{"compound": "Ga₂AlN₃", "space_group": "Imm2", "system": "N self-interstitial, at the defect's most favorable μ limit", "method": "r2SCAN with HSE06 band edges", "charge-state +3 formation energy (EF at the VB maximum) [eV]": 3.42, "charge-state +2 formation energy (EF at the VB maximum) [eV]": 3.19, "charge-state +1 formation energy (EF at the VB maximum) [eV]": 3.60, "charge-state 0 formation energy (EF at the VB maximum) [eV]": 5.96, "charge-state -1 formation energy (EF at the VB maximum) [eV]": 8.60}
{"compound": "CS2", "space_group": "P42/mnm", "system": "+1.5% biaxial strain in the (001) plane", "method": "vdW-DF", "remark": "without LO-TO splitting", "ω_max(Γ) [cm-1]": 1484, "measured": "unstrained CS2 (Cmce): highest zone-centre phonon 1530 cm⁻¹ (ATR infrared)"}
{"compound": "SrZr₄CN₄", "space_group": "R-3m", "system": "(0001)-oriented surface", "method": "r²SCAN", "remark": "on (0001), N next to Sr, H to N and Sr", "activation barrier Ea for NH₃(ads) dissociation calculated with the r2SCAN functional [eV]": 0.43, "ETS for NH₃ dissociation in r2SCAN [eV]": -0.5}
{"compound": "CaAuInGa", "space_group": "C2/m", "method": "r²SCAN", "mean atoms-in-molecules (AIM) charge on Ca [e]": 1.39, "mean atoms-in-molecules (AIM) charge on Au [e]": -1.32, "mean atoms-in-molecules (AIM) charge on In [e]": -0.01, "mean atoms-in-molecules (AIM) charge on Ga [e]": -0.06}
{"compound": "CsNdO₂", "space_group": "R-3m", "system": "at p = 4 GPa", "method": "vdW-DF2", "min. optical phonon freq. at Γ (imag. as negative) [cm-1]": 53.65}
{"compound": "AgPd₃Te₆", "space_group": "R3", "method": "r2SCAN+rVV10", "number of 5p electrons per tellurium atom in filled states": 4.2, "occupied Te 5p band center relative to the Fermi level [eV]": -3.29}
{"compound": "pyrite-type SnO₂", "space_group": "Pa-3", "method": "r2SCAN+rVV10", "density ρ [g cm⁻³]": 7.60, "energy above the convex hull of competing phases [meV/atom]": 83, "cohesive energy [eV/atom]": 4.92, "measured": "SnO2 (cassiterite, P42/mnm): density 6.99 g/cm³ (pure material); SnO2 (tetragonal, P42/mnm): cohesive energy 1370 kJ/mol (atomization energy at 0 K)"}
{"compound": "chi-WCo₃", "system": "W 4f core-level photoemission, reference: tungsten, in space group 229", "method": "r²SCAN", "Fermi-referenced EB [eV]": 31.36, "core-level ΔEb [eV]": -0.04, "initial-state BE shift [eV]": 0.09, "screening contribution to ΔEB [eV]": -0.13}